DFT results

SrCa2Zn6 (space group P6/mmm) / r2SCAN meta-GGA / bare intraband plasma frequency ħω_p: 5.69 eV / lowest plasmon energy: 10.92 eV / negative of the ratio of the real to the imaginary part of the permittivity at 633 nm: 2.1 / solar-weighted absorptance of an optically thick sample: 24 % / visible light transmittance of a 10 nm film: 49 % / width of the photon-energy range with hyperbolic dispersion: 0.00 eV
Ca2MgSnCl8 (space group P2/m) / r2SCAN+rVV10 shifted to the HSE06 gap / refractive index n (λ → ∞): 1.83 / ion-clamped dielectric constant: 3.33 / real part of the complex refractive index at 589 nm: 1.87 / zero-frequency electronic birefringence Δn(0): 0.060 / birefringence at 589 nm: 0.063 / Abbe value: 25
tetragonal SnAl3Au4La2 (space group #115) / r2SCAN meta-GGA / width of the photon-energy range with hyperbolic dispersion: 0.00 eV / average interband contribution to Im(ε) in the 800–2500 nm range: 23
monoclinic Cs2BrClF4 (space group #10) / HSE06 hybrid DFT / calculated energy band gap: 5.34 eV
monoclinic HfSeS (space group #11) / r2SCAN+rVV10 / vibrational Helmholtz free energy at 50 K: 32 meV per atom / vibrational Helmholtz free energy at 100 K: 28 meV per atom / vibrational Helmholtz free energy at 200 K: 9 meV per atom / vibrational Helmholtz free energy at 298 K: -21 meV per atom / vibrational Helmholtz free energy at 600 K: -155 meV per atom / vibrational Helmholtz free energy at 1000 K: -392 meV per atom
Ti3CrRu8GaGe3 (space group Pm-3m), double counting: fixed, bands: r2scan, kelvin: 600 / r2SCAN+DMFT at 600 K with a fixed double counting / proportion of states on the magnetic ions at the poorer edge of the DMFT band gap, defined as 0 if the gap is absent or set by a broad band: 0.00 %
hexagonal Bi3Sr3Ba2 (space group #193) / r2SCAN+rVV10 / atomic volume: 40.8 Å³/atom
orthorhombic Cu2Y (space group #74), dilute Ta impurity / r2SCAN meta-GGA (remark: it replaces Y; with a chemical potential of -0.45 eV for the replaced atom) / dissolution energy from the elemental solute: 1.62 eV
rhombohedral VAgI3 (space group #148) / r2SCAN+U+rVV10 / in-plane (ab) electron effective mass: 1.7 m0 / effective mass of electrons along the crystallographic c axis: 1.8 m0
cubic AlPd6Y12 (space group #204) / r2SCAN, with independent particles / imaginary refractive index k of the film at 365 nm: 2.07 / 365 nm refractive index (RI) of the film: 1.71
tetragonal In2SbP (space group #122), CB electrons / HSE06+SOC / maximum S²σ/τ at 300 K: 0.86 ×10¹⁰ W/(m K² s) / maximum S²σ/τ at 600 K: 2.3 ×10¹⁰ W/(m K² s) / maximum S²σ/τ at 900 K: 6.3 ×10¹⁰ W/(m K² s)
cubic WMnSrRaO6 (space group #216) / r2SCAN+U shifted to the HSE06 gap / E_onset (direct absorption, α = 10/μm): 4.73 eV / direct absorption coefficient at 589 nm: 0.00 per μm / η_max of an ideal 0.5 μm thick solar cell (direct transitions only): 1.7 %
orthorhombic InZnRhNi (space group #47) / r2SCAN meta-GGA / N(EF): 0.25 per eV per atom
tetragonal Zr2Ba3O7 (space group #139), F_{O}, 4e site (0, 0, 0.31) / HSE06 hybrid DFT / ε(1+/0) − Ev: 4.68 eV / donor ionization energy (1+/0): 0.00 eV
P42/mnm RuO2(101) on P63/mmc WSe2(0001) / r2SCAN+rVV10 with HSE06 band edges (remark: this method failed a lab check: a barrier's change between two metals on one substrate) / n-type Schottky barrier: 1.18 eV / p-type Schottky barrier: 0.238 eV
LaY2N3 (space group C2/m) / r2SCAN+SOC (remark: The undoped crystal's own electrons and holes change the coefficient by 10 μV/K or more up to 10¹⁸ per cm³ at 600 K and up to 10¹⁹ at 900 K, and the second set's often at heavier doping and lower temperature too. Those values, of which some even have their sign reversed, hang on the gap, and on giving electrons and holes the same relaxation time. r2SCAN usually makes a gap too narrow. HSE06 gives these bands a gap of 1.04 eV) / Seebeck coefficient S of the undoped material at 300 K: -469 μV/K / Seebeck coefficient S of the undoped material at 600 K: -240 μV/K / Seebeck coefficient S of the undoped material at 900 K: -181 μV/K
C9H6CrO3 (space group P21/m) / HSE06 hybrid DFT / calculated direct gap Eg^dir: 4.24 eV / calculated energy gap including spin-orbit interaction: 4.17 eV
C12H20N4O12P4 (space group P-1) / r2SCAN+rVV10 shifted to the HSE06 gap / refractive index n (λ → ∞): 1.64 / ion-clamped dielectric constant: 2.69 / real part of the complex refractive index at 589 nm: 1.66 / zero-frequency electronic birefringence Δn(0): 0.195 / birefringence at 589 nm: 0.213 / Abbe value: 41
cubic Hg3KRb4F12 (space group #229) / r2SCAN meta-GGA / nearest-neighbour Hg–F distance: 2.12 Å / nearest-neighbour K–F distance: 2.46 Å / nearest-neighbour Rb–F distance: 3.24 Å
tetragonal Mn4SiSb2 (space group #140) / r2SCAN meta-GGA / 3d orbital population per Mn atom (occupied states): 5.7 / occupied Mn 3d band center relative to the Fermi level: -2.99 eV / 3p orbital population per Si atom (occupied states): 3.3 / occupied Si 3p band center relative to the Fermi level: -4.53 eV / 5s orbital population per Sb atom (occupied states): 1.7 / occupied Sb 5s band center relative to the Fermi level: -9.90 eV
trigonal Bi2YLi3 (space group #164), positive charge carriers (holes) / r2SCAN+SOC (remark: The undoped crystal's own electrons and holes change the coefficient by 10 μV/K or more up to 10²⁰ per cm³ at 300 K, up to 10²⁰ at 600 K and up to 10²⁰ at 900 K, and the second set's often at heavier doping and lower temperature too. Those values, of which some even have their sign reversed, hang on the overlap, and on giving electrons and holes the same relaxation time. r2SCAN can close a real gap. HSE06 gives these bands no gap) / absolute Seebeck coefficient S(T = 300 K) at doping level N = 1e+18 cm⁻³: -18 μV/K / absolute Seebeck coefficient S(T = 300 K) at doping level N = 1e+19 cm⁻³: -17 μV/K / absolute Seebeck coefficient S(T = 300 K) at doping level N = 1e+20 cm⁻³: -7 μV/K / absolute Seebeck coefficient S(T = 300 K) at doping level N = 1e+21 cm⁻³: 15 μV/K
orthorhombic silver indium selenide / r2SCAN+rVV10 / 44 component of the elastic stiffness tensor in Voigt notation: 11.6 GPa / 55 component of the elastic stiffness tensor in Voigt notation: 10.1 GPa / 66 component of the elastic stiffness tensor in Voigt notation: 11.9 GPa
tetragonal Ni4La2GeP3 (space group #115) / r2SCAN meta-GGA / intraband plasma frequency: 3.73 eV / Fermi-surface rms average of vF: 3.99 ×10⁵ m/s / λ × ρ0: 15.0 ×10⁻¹⁶ Ω m² / min. plasma freq.: 2.69 eV / largest principal value of ωp: 4.15 eV / ρ0λ along the best axis: 12.3 ×10⁻¹⁶ Ω m²
monoclinic VNp2Na2S6 (space group #12) / r2SCAN meta-GGA / enthalpy of formation: -1.69 eV/atom
TaGe2 (space group P3212), neutral Ta vacancy, 27-atom cell / DFT (PBEsol) / near-Fermi-level density of states (DOS, window half-width ≈ 0.4 eV): 0.331 states/eV per atom
Hf13S24 (space group P-1), (110) surface, ending in 12 S over 12 Hf and, on the other side, ending in Hf over 12 S / r2SCAN meta-GGA / γ_avg: 0.23 J m-2 / mean tensile surface stress τ (in-plane average): -0.1 N/m
C3H5AuClN (space group P21/m), at 2 GPa / MACE-MPA-0+D3(BJ) (machine-learned potential) / lowest zone-center optical phonon frequency (negative if imaginary): 30.42 cm^-1
rhombohedral lithium tungstate (Li2WO4) (space group #148) / r2SCAN meta-GGA / ΔE_hull: 0.0 meV per atom / atomisation energy per atom: 5.63 eV/atom / mass per unit volume: 4.60 g/cm^3 / energy of formation including the spin-orbit interaction: -2.415 eV/atom [lab value: formation enthalpy = -2.3745 eV/atom (hexagonal, 298 K)]
orthorhombic Ca5SiO12P2 (space group #19) / r2SCAN meta-GGA / ΔE_hull: 0.0 meV per atom / atomisation energy per atom: 6.02 eV/atom / mass per unit volume: 3.07 g/cm^3 [lab value: Ca5SiO12P2 (silicocarnotite, Pnma): density = 3.084 g/cm³]
monoclinic yttrium oxyfluoride (YOF) (space group #14) / r2SCAN meta-GGA / r2SCAN band gap without spin-orbit coupling: 5.61 eV [lab value: YOF (R-3m): band gap = 7.2 eV (powder)]
TlCu6O8Cl (space group Fm-3m) / r2SCAN meta-GGA / net magnetization: 0.12 μB/atom
MgZn2BeO4 (space group I-42m), holes / HSE06+SOC / absolute Seebeck coefficient S(T = 300 K) at doping level N = 1e+18 cm⁻³: 646 μV/K / absolute Seebeck coefficient S(T = 300 K) at doping level N = 1e+19 cm⁻³: 448 μV/K / absolute Seebeck coefficient S(T = 300 K) at doping level N = 1e+20 cm⁻³: 255 μV/K / absolute Seebeck coefficient S(T = 300 K) at doping level N = 1e+21 cm⁻³: 103 μV/K